First-principles data

Crystal  Space group  Case  Functional  Remark  Calculated band gap [eV]  expt.
K7SmIrTa7O24  P1  -  r2SCANh  4f levels left out  2.0  -
Sr$_2$TaO$_3$N  Cmcm, No. 63  -  HSE06  -  2.0  -
Ga$_4$SiC$_4$  P6$_3$mc, No. 186  -  HSE06  -  1.7  -
Ca2Zn6In  P-3m1  -  r²SCAN  -  0.0  -
HfCu3  Pmmn  -  r²SCAN  -  0.0  -
aluminium iodate  P6$_3$, No. 173  -  HSE06  -  5.1  -
Li$_2$ZnGe  F$\bar{4}$3m, No. 216  -  HSE06  -  0.4  -
HgBe$_3$S$_3$Te  P3m1, No. 156  -  PBEsol  -  0.5  -
Sr4Ir0.75Pd0.25O6  R-3c  random alloy  HSE06  -  1.5  -
Sn$_3$O$_5$  Pbca, No. 61  -  r2SCAN+rVV10  -  1.3  -
C$_6$H$_{14}$ClGdN$_{10}$O$_7$  P$\bar{1}$, No. 2  -  HSE06  -  5.4  -
NiAsO$_2$  R$\bar{3}$m, No. 166  -  r2SCAN+U  -  0.0  -
SrMgC$_2$O$_6$  R$\bar{3}$, No. 148  +1% isotropic strain within the (0001) plane  PBEsol  -  5.0  -
orthorhombic scandium tungstate  -  -  HSE06  -  5.8  -
C$_4$H$_{10}$N$_2$O$_4$  P2$_1$2$_1$2$_1$, No. 19  external pressure of 8 GPa  r2SCAN+D3(BJ)  -  5.2  C4H10N2O4 (P212121) at ambient pressure: optical gap 5.1 eV (single crystal, UV-vis absorbance and diffuse reflectance edge)
K$_2$Au$_2$Se$_3$  C2/c, No. 15  -  r2SCAN+rVV10  -  1.8  -
Rh₂USi₂  Fmmm  (110)-plane biaxial strain: +2.25%  PBEsol  -  0.0  -
Mg$_3$HfBe$_2$B$_{26}$  P$\bar{1}$, No. 2  -  r2SCAN+rVV10  -  0.8  -
CsSc(SO$_4$)$_2$  P$\bar{3}$m1, No. 164  -  HSE06  -  6.2  -
Pd$_2$AuMg  P4$_2$/mmc, No. 131  +1% [110] uniaxial strain  PBEsol  -  0.0  -
barium metastannate  C2/m, No. 12  -  GW (G₀W₀@r2SCAN)  -  4.0  BaSnO3 (Pm-3m): band gap 3.15 eV (powder, diffuse reflectance)
C4H4O2  P21  at 1 GPa  HSE06+D3  -  4.9  -
PdPt5Sn2  Pbam  -  r²SCAN  -  0.0  -
ScPd$_6$Pb$_2$  P$\bar{6}$2m, No. 189  -  LDA  -  0.0  -
LiMo$_2$O$_4$  Imm2, No. 44  -  HSE06  -  1.4  -
SrMg$_4$S$_2$O$_3$  Cm, No. 8  -  DSH+SOC  -  4.2  -
ordered Hg$_{0.25}$Zn$_{0.75}$Te  I$\bar{4}$2m, No. 121  -  HSE06 with spin-orbit coupling  -  1.3  -
PdNTe  P2$_1$/c, No. 14  -  HSE06  -  0.0  -
Cd$_2$ZnBeSe$_4$  I$\bar{4}$, No. 82  -  HSE06  -  2.3  -
Bi3W2SbO12  P1  -  HSE06  -  2.8  -
MgBeS$_2$  I$\bar{4}$2d, No. 122  -  HSE06  -  4.2  -
Co$_2$Ni$_3$In  Cm, No. 8  -  r²SCAN  -  0.0  -